Calculated properties

[PET-OMAD-S (machine-learned potential)] intermetallic VW₃ (Fm3̄m): average linear thermal expansion coefficient at 300 K = 5.272 10⁻⁶/K, Grüneisen γ(300 K) = 1.630, C_P(T = 300 K) = 94.08 J/(mol K), third-law entropy at 298.15 K = 123.76 J/(mol K)
[LDA] B3 AlSb: average linear thermal expansion coefficient at 300 K = 3.776 10⁻⁶/K, Grüneisen γ(300 K) = 0.486, C_P(T = 300 K) = 45.52 J/(mol K), third-law entropy at 298.15 K = 66.00 J/(mol K) [experiment: linear thermal expansion coefficient 4.2 10⁻⁶/K (300 K), Grüneisen parameter 0.6 (high-temperature value, thermal expansion), heat capacity 10.92 cal/(mol K) (273.15 K), standard entropy 63 J/(mol K) (zincblende, 298 K)]
[PBEsol] BeZnTe2 (P-4m2): average linear thermal expansion coefficient at 300 K = 7.925 10⁻⁶/K, Grüneisen γ(300 K) = 0.879, C_P(T = 300 K) = 90.52 J/(mol K), third-law entropy at 298.15 K = 134.48 J/(mol K)
[PET-OMAD-S (machine-learned potential)] intermetallic TaTiAl₆ (Cmmm): average linear thermal expansion coefficient at 300 K = 11.88 10⁻⁶/K, Grüneisen γ(300 K) = 1.711, C_P(T = 300 K) = 179.84 J/(mol K), third-law entropy at 298.15 K = 190.80 J/(mol K)
[PBEsol] Cu3Rh (Pm-3m): average linear thermal expansion coefficient at 300 K = 11.84 10⁻⁶/K, Grüneisen γ(300 K) = 2.060, C_P(T = 300 K) = 98.04 J/(mol K), third-law entropy at 298.15 K = 128.64 J/(mol K)
[PBEsol] rock salt SrTe (Fm3̄m): average linear thermal expansion coefficient at 300 K = 15.21 10⁻⁶/K, Grüneisen γ(300 K) = 1.451, C_P(T = 300 K) = 49.90 J/(mol K), third-law entropy at 298.15 K = 91.56 J/(mol K)
[PBEsol] chalcopyrite AgAlTe₂: average linear thermal expansion coefficient at 300 K = 5.448 10⁻⁶/K, Grüneisen γ(300 K) = 0.624, C_P(T = 300 K) = 94.68 J/(mol K), third-law entropy at 298.15 K = 166.28 J/(mol K)
[PBEsol] face-centered cubic Pt: average linear thermal expansion coefficient at 300 K = 8.245 10⁻⁶/K, Grüneisen γ(300 K) = 2.570, C_P(T = 300 K) = 25.78 J/(mol K), third-law entropy at 298.15 K = 40.69 J/(mol K) [experiment: linear thermal expansion coefficient 8.9 10⁻⁶/K (293 K, selected literature value), Grüneisen parameter 2.54 (derived from expansion, compressibility and heat capacity), heat capacity 25.9 J/(mol K) (fcc, 298 K), standard entropy 41.8 J/(mol K) (fcc, 298 K)]